We ran PET-MAD-S 1.6 (machine-learned potential) on Ga4AlInN6 (space group No. 8) and found that its formation energy from the elements is -0.7 eV per atom. We ran DFT-r2SCAN on AuK5O2I2 (space group No. 55) and found that its density is 4.03 g/cm³, its ΔE vs. competing phases is -27 meV per atom and its energy of cohesion is 3.00 eV per atom. When fluorite-type cobalt disilicide (+1.5% axial strain along [001] at fixed cross-section) is calculated with WC, the theoretical bandgap energy is 0.0 eV. When TcTiNi2O6 (space group No. 148) (transition: Néel) is calculated with PBE linear response, the Weiss constant θ from linear-response Jij is -709 K. When ScCs3Br6 (space group No. 225) is calculated with r²SCAN+rVV10, the volume is 42 Å3/atom. When MgTiNi2Sb2 (space group I-42d) is calculated with DFT-HSE06, the theoretical Eg^dir is 0.54 eV. In the lab, MgTiNi2Sb2 (alloy, F-43m) shows a band gap of 0.22 eV (thermal activation of electrical conductivity). We ran DFT (LDA) on a 2D form of SnTiS2Se2 (space group No. 10) (1-layer-thick film) and found that its cleavage energy is 0.3 J/m2. When Zn2CaSb2 (space group No. 164) (at 6 GPa) is calculated with DFT-PBEsol, the lowest optical phonon frequency at Γ (imaginary shown as negative) is 49.31 1/cm. We ran r²SCAN+rVV10 on SnTh3Se7 (space group No. 6) and found that its volume is 28 Å3/atom. We ran r²SCAN+D4 on arsenic(III) oxychloride (AsOCl) (space group No. 14) and found that its density is 3.15 g/cm³ and its ΔE vs. competing phases is -4 meV per atom. When CoPtNi2 (space group P2/m) is calculated with DFT-PBEsol, the a is 4.373 Å, the b is 2.594 Å, the cell parameter along the c axis is 4.387 Å, the density is 13.11 g/cm³, the avg. NN distance rNN is 2.542 Å and the lattice parameter β (conventional cell) is 109.0 deg. We ran DFT-r2SCAN on palladium (Pd) and found that its volume is 15 Å3/atom. Measurements on Pd (Fm-3m) find a volume of 14.71 Å³/atom (diffraction). We ran DFT-r2SCAN on TiGeSb (space group No. 129) and found that its ρλ product along [001] is 50.26 10⁻¹⁶ Ω m². We ran r²SCAN+rVV10 on ZrCrF6 (space group No. 2) and found that its largest atom-resolved magnetic moment is 3.12 μB, its magnetization is 0.00 T and its E(lowest non-FM order) − E(FM) is -1 meV per magnetic atom. When LaTiNbO6 (space group P21/c) is calculated with at 0 K, the Pockels tensor, the maximum rij^S is 0.00 pm/V, the maximum clamped n³r/ε (ε along the applied field) is 0.00 pm/V and the n³r^S in the optimum orientation is 0.0 pm/V. We ran PBE+D4 on fluorite-type Ga2Au (+3% [001] uniaxial strain) and found that its theoretical bandgap energy is 0.0 eV. In the lab, unstrained Ga2Au (CaF2 type, Fm-3m) shows a band gap of 0 eV (a metal, no gap). When Pb3SnTe4 (space group No. 221) is calculated with PET-OMAD-S (machine-learned potential), the Hill shear modulus is 20.96 GPa, the Young's modulus (Voigt–Reuss–Hill average) is 54.24 GPa, the ω_max(Γ) of the simulation cell is 78.87 1/cm, the enthalpy of mixing ΔH_mix from the Fm-3m end members PbTe and SnTe is 3.310 meV per atom, the ν_VRH is 0.294 and the polycrystalline longitudinal sound velocity is 3.017 km/s. We ran r²SCAN+rVV10 on VTaC2 (space group No. 166) and found that its largest atom-resolved magnetic moment is 0.32 μB, its magnetization is 0.00 T, its abs((N_↑ − N_↓)/(N_↑ + N_↓)) at EF is 0.0 % and its E(lowest non-FM order) − E(FM) is -1 meV per magnetic atom. We ran DFT-r2SCAN on Heusler ScPd2Al (space group Fm-3m) and found that its formation energy from the elements is -1.0 eV per atom. We ran DFT-r2SCAN on Al4ScTb (space group No. 166) (remark: 4f moments left out) and found that its total magnetic moment per atom is 0.0 μB per atom. We ran r²SCAN+rVV10 on Pb7NaCs3O16 (space group No. 63) and found that its density is 6.44 g/cm³, its ΔE vs. competing phases is 47 meV per atom and its energy of cohesion is 3.82 eV per atom. We ran r²SCAN+rVV10 on Sn2GeBr5 (space group No. 164) and found that its volume is 33 Å3/atom. We ran rev-vdW-DF2 on ZrPtSe4 (space group P21/m) (remark: doubtful) and found that its harmonic mean of the directional hole effective masses is 0.589 m_0. We ran DFT-r2SCAN on NbTaCN (space group No. 160) (nonmagnetic calculation) and found that its formation energy from the elements is -0.9 eV per atom.